{"formula": "(11-20)-oriented Cu2Hf surface", "sg": "P6/mmm", "case": "12.7 Å thick layer", "xc": "HSE03", "work function Φ [eV]": 4.17}
{"formula": "breyite (calcium metasilicate)", "case": "fluorine-for-oxygen substitution (F_O), atomic position 2i: 0.45, 0.69, 0.86", "xc": "r2SCAN with HSE06 band edges", "charge-state transition level (+1/-1) referenced to the VBM [eV]": 4.39, "charge-state transition level (+1/-1) under the CBM [eV]": 2.21}
{"formula": "SrCu2Sb2", "sg": "I4/mmm", "xc": "r²SCAN", "real dielectric function ε1(633 nm)": 2.7, "ε″(633 nm)": 13}
{"formula": "alpha-tellurium dioxide", "sg": "P4_12_12", "case": "fluorine-for-oxygen substitution (F_O)", "xc": "r2SCAN with HSE06 band edges", "zero-phonon line energy E_ZPL for capture of a hole by the defect with charge -1 [eV]": 2.62, "lattice relaxation energy for hole capture by the -1 charge state [eV]": 0.96, "mean phonon energy of the q → q + 1 hole-capture transition with q = -1 [meV]": 45, "classical hole capture barrier from the configuration coordinate diagram (initial charge -1) [eV]": 0.71, "PL peak position for radiative hole capture by the -1 charge state [eV]": 1.65, "PL band width W(300 K) for hole capture by the -1 state [eV]": 0.59}
{"formula": "CoGe2HfY", "sg": "I-4m2", "xc": "PBEsol", "net magnetization [Bohr magnetons per atom]": 0.05}
{"formula": "Cl2H4MnO2", "sg": "C2/m", "xc": "r²SCAN", "remark": "not the ground state", "a-axis length [Å]": 7.341, "cell parameter along the b axis [Å]": 8.651, "lattice parameter c [Å]": 3.685, "ρ [g/cc]": 2.324, "nearest-neighbor distance averaged over all atoms [Å]": 1.378, "conventional unit cell angle β [degrees]": 98.83, "expt.": "a = 7.406, b = 8.803, c = 3.688 Å (298 K, X-ray powder diffraction, on the paper's own axes), density 2.272 g/cm³ (pycnometry)"}
{"formula": "CoPtY2", "sg": "Amm2", "xc": "r²SCAN", "Co-projected spin moment magnitude from a calculation with spin-orbit coupling [μ_B]": 1.65}
{"formula": "MgSc3Zn", "sg": "Cmcm", "xc": "r²SCAN", "ρ × λ (worst axis) [×10⁻¹⁶ Ω m²]": 40.4, "current spin polarization [%]": -2}
{"formula": "GaRu2Zr", "sg": "Fm-3m", "xc": "r²SCAN", "Drude plasma energy ħΩ_p [eV]": 4.69, "vF,rms [×10⁵ m/s]": 3.78, "ρ0 × λ [×10⁻¹⁶ Ω m²]": 9.08}
{"formula": "GeIn4Sb2Te", "sg": "I-42m", "xc": "HSE06 + spin-orbit coupling", "intrinsic σ/τ along the a axis at 300 K [×10¹⁸ per Ω m s]": 0.010, "intrinsic σ/τ along the a axis at 600 K [×10¹⁸ per Ω m s]": 0.22, "intrinsic σ/τ along the a axis at 900 K [×10¹⁸ per Ω m s]": 0.74, "c-axis electrical conductivity per relaxation time σ/τ of the undoped material at 300 K [×10¹⁸ per Ω m s]": 0.0090, "c-axis electrical conductivity per relaxation time σ/τ of the undoped material at 600 K [×10¹⁸ per Ω m s]": 0.20, "c-axis electrical conductivity per relaxation time σ/τ of the undoped material at 900 K [×10¹⁸ per Ω m s]": 0.67}
{"formula": "marcasite-type manganese diantimonide", "sg": "Pnnm", "xc": "r²SCAN", "Vzz(Mn) [×10²¹ V/m²]": 2.29, "Mn quadrupolar asymmetry parameter ηQ": 0.85, "magnitude of the Mn quadrupole coupling constant [MHz]": 18.3, "max. NQR freq. (Mn) [MHz]": 4.96, "Vzz(Sb) [×10²¹ V/m²]": 16.4, "Sb quadrupolar asymmetry parameter ηQ": 0.92}
{"formula": "C9H13FN6O3", "sg": "P-1", "xc": "r2SCAN+rVV10", "shear modulus [GPa]": 7.9, "Young's modulus [GPa]": 20.6, "Poisson ratio (ν)": 0.31, "ρ [g/cc]": 1.64, "B [GPa]": 15.3, "universal anisotropy index A^U": 13}
{"formula": "NiMn2O4", "sg": "Imma", "xc": "r2SCAN+U", "√⟨u²⟩ per Cartesian component for Ni at 298 K [Å]": 0.068, "√⟨u²⟩ per Cartesian component for Mn at 298 K [Å]": 0.067, "√⟨u²⟩ per Cartesian component for O at 298 K [Å]": 0.074}
{"formula": "Er2GeSi2", "sg": "Immm", "xc": "r²SCAN", "bulk modulus [GPa]": 87}
{"formula": "BaCuSF", "sg": "P4/nmm", "case": "S vacancy", "xc": "DD-RSH-CAM", "remark": "further charges may be stable", "charge-state transition level (+2/0) referenced to the VBM [eV]": 1.41, "charge-state transition level (+2/0) under the CBM [eV]": 2.34}
{"formula": "MgPd5Y4", "sg": "P4/mmm", "xc": "r²SCAN", "remark": "metallic, and in good metals electrons carry most of the heat", "bulk-to-shear modulus ratio": 2.63, "longitudinal wave velocity [km s⁻¹]": 4.43, "S-wave velocity VS [km s⁻¹]": 2.23, "average speed of sound [km s⁻¹]": 2.50, "Debye temperature [K]": 272, "minimum lattice thermal conductivity κ_min [W/(m·K)]": 0.66}
{"formula": "Sc3ZrAl2", "sg": "P4/mmm", "xc": "r²SCAN", "shear modulus [GPa]": 46.3, "Young's modulus [GPa]": 116, "Poisson ratio (ν)": 0.26, "ρ [g/cc]": 3.72, "B [GPa]": 79.7, "universal anisotropy index A^U": 3.9}
{"formula": "In4NP3", "sg": "R3m", "case": "+2% (0001) biaxial strain", "xc": "r²SCAN", "lowest zone-center optical phonon frequency (negative if imaginary) [cm⁻¹]": 43.31}
{"formula": "aluminum monotelluride", "sg": "Fm-3m", "xc": "PET-MAD-S 1.6 (machine-learned potential)", "maximum phonon frequency at Γ (simulation cell) [cm⁻¹]": 184.9}
{"formula": "AuCoNb", "sg": "Cmcm", "xc": "r²SCAN", "occupation n_4d per Nb atom": 4.4, "occupied Nb 4d band center relative to the Fermi level [eV]": -2.55, "occupation n_3d per Co atom": 7.7, "occupied Co 3d band center relative to the Fermi level [eV]": -2.48, "occupation n_5d per Au atom": 9.6, "occupied Au 5d band center relative to the Fermi level [eV]": -4.88}
{"formula": "Mn2O5V", "sg": "C2/c", "xc": "r2SCAN+U", "C44 [GPa]": 49.3, "C55 [GPa]": 63.0, "C66 [GPa]": 58.9, "C15 [GPa]": 2.0, "C25 [GPa]": 5.1, "C35 [GPa]": -5.7}
{"formula": "Nb4N5(100) on an AuSn(10-11) substrate", "xc": "r2SCAN+rVV10", "work of separation [J m⁻²]": 1.82, "closest atomic contact across the interface [Å]": 2.83, "work function difference (film minus the substrate) [eV]": -1.49}
{"formula": "Li2O10Si3V3", "sg": "C2/c", "xc": "r2SCAN+U", "net magnetization [Bohr magnetons per atom]": 0.17}
{"formula": "NaO4Pd3", "sg": "Pm-3n", "xc": "HSE06", "calculated E_gap [eV]": 0.00}
{"formula": "CoIn2Pt2Sc5", "sg": "P4/mbm", "xc": "r²SCAN", "electronic density of states at the Fermi level N(EF) [per eV per atom]": 0.58}
{"formula": "Cs3Er2Se6Sm", "sg": "C2/m", "xc": "HSE06", "remark": "4f levels left out", "calculated E_gap [eV]": 2.56}
{"formula": "magnesium aluminate", "sg": "R3m", "case": "uniaxially strained by -3.6% along [11-20]", "xc": "HSEsol", "average volume per atom [Å³ per atom]": 9.1, "expt.": "unstrained MgAl2O4 (Fd-3m): volume 9.45 Å³/atom (diffraction)"}
{"formula": "Ca5O15Ta4", "sg": "P-3c1", "xc": "r²SCAN", "calculated smallest valence-to-conduction band separation at the same k-point [eV]": 3.89, "calculated electronic band gap Eg with SOC included [eV]": 3.76}
{"formula": "(20-1)-oriented B2Co2Ta surface", "sg": "C2/m", "xc": "r²SCAN", "surface energy γ [J m⁻²]": 2.91}
{"formula": "BaMoO4(001) on a MoSe2(0001) substrate", "xc": "r2SCAN+rVV10", "work of separation [J m⁻²]": 0.298, "closest atomic contact across the interface [Å]": 3.09, "interface dipole potential [eV]": -0.0422}
{"formula": "PTe2Zr2", "sg": "R-3m", "xc": "r2SCAN+rVV10", "remark": "metallic, and in good metals electrons carry most of the heat", "bulk-to-shear modulus ratio": 1.49, "longitudinal wave velocity [km s⁻¹]": 3.71, "S-wave velocity VS [km s⁻¹]": 2.21, "average speed of sound [km s⁻¹]": 2.44, "Debye temperature [K]": 248, "minimum lattice thermal conductivity κ_min [W/(m·K)]": 0.53, "expt.": "Debye temperature 250 K (single crystal, calorimetric, T^3 term of heat capacity)"}
{"formula": "Pt2Cu5Au2", "sg": "C2/m", "xc": "r²SCAN", "C46 [GPa]": -1.0}